According to r2SCAN+D3(BJ), TiMo2S6 (space group Cm) ((100) plane strained biaxially by -1%) (remark: doubtful: the gap is so narrow that the bands may be crossed or inverted) has a calculated Eg (direct) of 0.231 eV. According to HSE06, RaMgBiH (space group P3m1) has a calculated Eg (direct) of 2.163 eV and a reciprocal of the direction-averaged inverse hole effective mass of 0.306 m0. At the HSE06 level, Bi2WO6 (space group C2/m) (-3% biaxial strain in the (100) plane, other dimensions held) shows a calculated Eg (direct) of 3.050 eV. At the HSE06+D3(BJ) level, C2H6Hg (space group P2_1/c) shows a calculated Eg (direct) of 5.387 eV. In experiments on unstrained TeO2 (alpha-TeO2 (paratellurite), P41212), the smallest direct gap is 3.79 eV (powder, diffuse reflectance spectroscopy). At the HSE06 level, γ-tellurium(IV) oxide ([001] axis strained uniaxially by -1%) shows a calculated Eg (direct) of 4.545 eV, a median energy of optical transitions of 8.226 eV, an elastic strain energy of 0.263 meV per atom and an axial stress under uniaxial loading (tensile positive) of -0.440 GPa. According to mBJ, elpasolite Cs2KGaF6 (in the unit cell of Rb2KGaF6) has a calculated Eg (direct) of 9.595 eV. In the lab, In0.5Al0.5P (zincblende random alloy, F-43m) shows a smallest direct gap of 2.6 eV (film, low-temperature optical absorption). At the GW (G0W0 from PBE) level, InAlP2 (space group P-4m2) ([001] axis strained uniaxially by +3%) shows a calculated Eg (direct) of 2.360 eV. According to evGW@r2SCAN, LaY2Sc3O9 (space group Cm) has a calculated Eg (direct) of 5.938 eV. At the PBE0 level, Al2AsSb (space group P-4m2) shows a calculated Eg (direct) of 1.966 eV. According to M06-SX, Hg2Zn2Se3Te (space group Cm) ((001) plane strained biaxially by +2.4%) has a calculated Eg (direct) of 0.772 eV. According to DD-RSH-CAM+SOC, Mg2CdZn2Se5 (space group R3m) has a calculated Eg (direct) of 2.719 eV. According to PBEsol, NaTlIn2ICl3 (space group Pm) has a calculated Eg (direct) of 2.104 eV. Experiment gives unstrained BaTiO3 (P4mm) a smallest direct gap of 3.05 eV (298 K, optical absorption). According to HSE06, tetragonal barium titanium oxide (space group P4mm) ((110) plane strained biaxially by -2.4%) has a calculated Eg (direct) of 3.442 eV. According to TASK, Cd2Zn4S5Te (space group P3) (-4.5% (0001) biaxial strain, out-of-plane dimension fixed) has a calculated Eg (direct) of 3.188 eV. At the r2SCAN+D3(BJ)-ATM level, CsNa2BiBr6 (space group R3) shows a calculated Eg (direct) of 3.992 eV. According to PBEsol, AlAsO4 (space group I-4) has a calculated Eg (direct) of 4.374 eV. According to HSE06, Mg2Cd4S3Se3 (space group P3m1) (external pressure of 4.5 GPa) has a calculated Eg (direct) of 2.225 eV. At the BLYP level, CdHgZn2S4 (space group I-42m) ([001] axis strained uniaxially by -1%) shows a calculated Eg (direct) of 0.970 eV. According to PBEsol+D3(BJ), Al2BP2As (space group I-4m2) has a calculated Eg (direct) of 0.837 eV. Experiment gives unstrained MgSe (zinc blende, F-43m) a band gap of 4.05 eV (300 K). At the HISS level, magnesium selenide (space group R3m) ([1-100] axis strained uniaxially by +2%) shows a calculated Eg (direct) of 4.018 eV. At the HSE06+D3 level, aurous cyanide (space group P6mm) shows a calculated Eg (direct) of 2.934 eV, a reciprocal of the direction-averaged inverse hole effective mass of 1.635 m0 and a median energy of optical transitions of 7.159 eV. According to r²SCAN, a (11-20) slab of CdZn3Se3Te (space group P3m1) (film 8.2 angstroms in thickness) has a calculated Eg (direct) of 2.123 eV. When Ag3AuSe2 (I4132) is measured, the band gap is 0.9 eV (powder, diffuse reflectance). According to HSEsol, Ag3AuSe2 (space group R-3m) has a calculated Eg (direct) of 2.350 eV. According to HSE06, AlBN2 (space group Cm) (external pressure of 3 GPa) has a calculated Eg (direct) of 4.859 eV. According to evGW0@r2SCAN, NaLi3B2F10 (space group C2/m) ((001) plane strained biaxially by -0.5%) has a calculated Eg (direct) of 12.76 eV. According to optB88-vdW, Al4P3Bi (space group I-42m) (in the unit cell of Ga4P3Bi) has a calculated Eg (direct) of 1.105 eV. According to GW (G0W0 from r2SCAN), carbon diselenide (space group R-3c) (external pressure of 1 GPa) has a calculated Eg (direct) of 4.099 eV. According to B3PW91, Mg2Hg3Se3Te2 (space group R3m) (+3% biaxial strain in the (0001) plane) has a calculated Eg (direct) of 0.337 eV. According to HISS, MgCa3O4 (space group P-43m) (in the unit cell of MgCd3O4) has a calculated Eg (direct) of 5.489 eV. Experimentally, bulk AgGaS2 (I-42d) has a band gap of 2.73 eV (direct). At the LDA level, the (110) surface of chalcopyrite AgGaS2 (space group I-42d) (4.0 Å film) shows a calculated Eg (direct) of 2.635 eV. According to PBEsol, Cd3HgZn2Te6 (space group Cm) ((100) plane strained biaxially by +1%) has a calculated Eg (direct) of 0.456 eV. According to DD-RSH-CAM, CdZn5S4Se2 (space group P3m1) (at 1 GPa) has a calculated Eg (direct) of 3.164 eV.